Simulation summary

## Rb2Ag2SrBr6 (C2/m)
r2SCAN+rVV10 results
computed band gap: 3.00 eV

## CaAuZn2 (#63)
HSE06 results
computed band gap: 0.00 eV

## Li2Nb4O11 (C2/c)
r2SCANh results
computed band gap: 3.96 eV

## Na3Ce2InS6 (C2/m)
HSE06 results
computed band gap: 2.49 eV

## NaBaBS3 (#12)
HSE06 results
computed band gap: 3.25 eV

## In2AlSb2As (#156)
PBEsol results
computed band gap: 0.00 eV

## AcGaO3 (#221)
DD-r2SCANH with spin-orbit coupling results
computed band gap: 5.91 eV

## BaCaBiBr (R-3m)
HSE06 results
computed band gap: 2.46 eV

## Sr2Si5N8 (#31), geometry optimized with r2SCAN
r2SCANh results
computed band gap: 4.43 eV
lab value: band gap 4.68 eV (orthorhombic, powder, diffuse reflection spectroscopy)

## AgSbCl4 (C2/c)
HSE06 results
computed band gap: 3.42 eV

## CaIn2O4 (Cmcm)
rev-vdW-DF2 results
computed band gap: 1.80 eV
lab value: CaIn2O4 (orthorhombic, Pnma): band gap 3.88 eV (powder, diffuse reflectance)

## Ba2ZnIn (#225)
r2SCAN results
computed band gap: 0.00 eV